Calculated properties

GeInLaSe₄ in P2₁ / HSE / computed minimum direct band gap: 1.73 eV / computed band gap with SOC: 1.51 eV
BaGa₂O₄ in P6₃ / HSE / computed minimum direct band gap: 4.84 eV / computed band gap with SOC: 4.83 eV
C₂H₆Br₂S in P2₁/c / r²SCAN+rVV10 / computed minimum direct band gap: 2.76 eV
Al₂S₃ in C2/m / HSE / computed minimum direct band gap: 2.72 eV / computed band gap with SOC: 2.65 eV [expt.: Al2S3 (P61): band gap 4.1 eV; Al2S3 (wurtzite): band gap 4.1 eV (298 K)]
ilmenite-type MnNiO₃ / r²SCAN+U / computed minimum direct band gap: 2.44 eV [expt.: MnNiO3 (rhombohedral, R-3): band gap 2.2 eV (nanostructure, UV-visible absorption)]
Pu₃Rb₃Se₈Sn in R3̄m / HSE / computed minimum direct band gap: 0.05 eV
PuRb₃S₆Sc₂ in C2/m / HSE / computed minimum direct band gap: 2.58 eV
Cs3TaS4 in Pnma / r²SCAN+rVV10 / computed minimum direct band gap: 3.28 eV
Al2SiO5 in P42/mnm / HSE / computed minimum direct band gap: 5.25 eV [expt.: Al2SiO5 (Pnma): band gap 9.1 eV (single crystal, XPS valence edge plus core-level electron energy loss onset)]
Bi3SbS6 in R-3m / HSE / computed minimum direct band gap: 0.98 eV
orthorhombic GeSe, on the r2SCAN+rVV10 structure / PBE0 / computed minimum direct band gap: 2.00 eV [expt.: smallest direct gap 1.21 eV (orthorhombic layered, 300 K, photoreflectance)]
Cl₄PbRa in P4/mmm / HSE / computed minimum direct band gap: 4.68 eV / computed band gap with SOC: 3.79 eV / computed smallest direct gap including spin–orbit coupling (SOC): 4.17 eV
La2MgPtSe5 in P21 / r²SCAN+rVV10 / computed minimum direct band gap: 1.40 eV
Fr5PuO6 in C2/m / HSE / computed minimum direct band gap: 3.38 eV
FeCm₃O₆ in Cmc2₁ / HSE / computed minimum direct band gap: 3.70 eV / computed band gap with SOC: 3.39 eV
Na₆Co(SO₄)₄·4H₂O in P1̄ / HSE / computed minimum direct band gap: 5.11 eV